First-principles data

HSE06 hybrid DFT predicts that CaIn2P2 (space group R-3m) has a calculated energy gap of 1.12 eV. PBEsol+SOC predicts that As2Co5Y2 (space group P4/mmm) has a calculated energy gap of 0.00 eV. HSE06 hybrid DFT gives AcAl2AmO6 (space group P42/ncm) a calculated energy gap of 2.51 eV. HSE06 hybrid DFT predicts that CoNbO6Rh (space group P42nm) has a calculated energy gap of 1.00 eV. r²SCAN+U predicts that FeCm2SbO7 (space group Imma) has a calculated energy gap of 2.02 eV. r²SCAN+rVV10 predicts that CdCuGaS3 (space group C2221) has a calculated energy gap of 0.99 eV. r2SCAN meta-GGA gives AlH6K2Li (space group Fm-3m) a calculated energy gap of 3.08 eV. HSE06 hybrid DFT predicts that C12H12N6O8 (space group P21/c) has a calculated energy gap of 3.49 eV. GW (G₀W₀@r²SCAN) gives Ag2GeS3 (space group Cmc21) ((100) biaxial strain, ε = +0.8%) a calculated energy gap of 1.61 eV. Experiment gives Ag2GeS3 (Cmc21) an optical gap of 2.04 eV (extrapolated as for an indirect gap, at an unstated temperature, by diffuse reflectance, on a polycrystalline sample). HSE06 hybrid DFT gives SrMg3PbN4 (space group P1) (P1 order with 46% unlike pairs) (remark: doubtful: a label or description may not fit the structure that was computed) a calculated energy gap of 1.35 eV. r²SCAN+rVV10 gives SnSi2O6 (space group C2/c) a calculated energy gap of 4.11 eV. r2SCAN meta-GGA gives Ag3CaGa3 (space group P21/m) a calculated energy gap of 0.00 eV. HSE06 hybrid DFT predicts that Pb2MgZnS4 (space group Pmm2) has a calculated energy gap of 1.34 eV. DFT-LDA gives B2CaS6Y (space group R-3) a calculated energy gap of 0.00 eV. r²SCAN+SOC gives La4Ru4AlGa (space group C2) (+2.4% biaxial strain in the (100) plane, other dimensions held) a calculated energy gap of 0.00 eV. r²SCAN+rVV10 predicts that CeNpPO (space group Cmc21) has a calculated energy gap of 0.00 eV. r²SCAN+rVV10 gives Sb4Se5Te (space group P21/c) a calculated energy gap of 0.88 eV. r2SCAN meta-GGA predicts that Cu4Si2Sr (space group Cmmm) has a calculated energy gap of 0.00 eV. HSE06+D3(BJ) predicts that As (space group P42/mnm) has a calculated energy gap of 0.00 eV. Experiment gives As (amorphous) a band gap of 1.18 eV (300 K). WC predicts that AlB2N3 (space group Imm2) (under 10 GPa pressure) has a calculated energy gap of 2.99 eV. HSE06 hybrid DFT gives Cl6GaK2Ti (space group P-1) a calculated energy gap of 2.74 eV. r²SCAN+rVV10 gives 2H-MoTe2 (-1% [0001] uniaxial strain) a calculated energy gap of 0.81 eV. When unstrained MoTe2 (P63/mmc) is measured, the band gap is 0.94 eV (room-temperature photoluminescence). HSEsol gives I3N3W2 (space group Pm) a calculated energy gap of 0.00 eV. HSE06 hybrid DFT predicts that B15Bi2K7O30Sr (space group R32) has a calculated energy gap of 4.79 eV. HSE06 hybrid DFT predicts that CSc2 (space group P-3m1) has a calculated energy gap of 0.00 eV. optB86b-vdW predicts that NbO7Y3 (space group Cmcm) has a calculated energy gap of 2.93 eV. HSEsol+SOC gives SnTa2 (space group P63/mmc) (in the unit cell of Ta2Al) a calculated energy gap of 0.00 eV. HSE06 hybrid DFT predicts that CrTeI (space group I41md) has a calculated energy gap of 0.95 eV. GW (G₀W₀@r²SCAN) gives CaO6PdPt2 (space group Cmmm) a calculated energy gap of 1.46 eV. r2SCAN meta-GGA gives Ag2AsMnS4 (space group I-4) a calculated energy gap of 0.00 eV. B3LYP gives Ce2HfO6 (space group P-3m1) (-3% uniaxial deformation along [0001], cell otherwise fixed) a calculated energy gap of 3.56 eV. PBE0 predicts that NaBO2 (space group R-3c) has a calculated energy gap of 6.67 eV.